crystal; symmetry; theory; remark; formation energy [eV per atom]; experiment
Cs2LiBaBr5; #36; r²SCAN+rVV10; -; -2.11; -
Nb5CoRu5Pt; #44; SevenNet-l3i5 (machine-learned potential); -; -0.25; -
C12H8Br2CoN4; #2; r²SCAN+rVV10; -; 0.01; -
BaCo2Ga2; #139; DFT (PBEsol); -; -0.13; -
Sr2FeRhO6; #148; r²SCAN+U; -; -2.11; -
fresnoite-type Rb2V3O8; -; DFT (r2SCAN); -; -2.59; -
La3Ag2Zn2Si4; Immm; DFT (r2SCAN); -; -0.59; -
ScTi3N4; #65; DFT (r2SCAN); -; -1.99; -
Gd2Mg2O5; #62; DFT (r2SCAN); -; -3.27; -
HfZr; #51; DFT (r2SCAN); -; 0.01; -
CuAsSe2; Pnma; rVV10; -; -0.10; CuAsSe2 (phase not stated): formation enthalpy -73.8 kJ/mol (298 K, EMF)
famatinite Cu3SbS4; I-42m; DFT (r2SCAN); -; -0.31; formation enthalpy -248 kJ/mol (powder, 298 K, EMF)
ZrVZn; #99; DFT (r2SCAN); -; -0.18; -
Sr2AuIn5; #63; DFT (r2SCAN); -; -0.53; -
Y2CClF; P3m1; r²SCAN+rVV10; -; -2.29; -
Zr3WSe8; R-3m; DFT (LDA); doubtful: it includes the strain energy of another functional's geometry; -1.00; -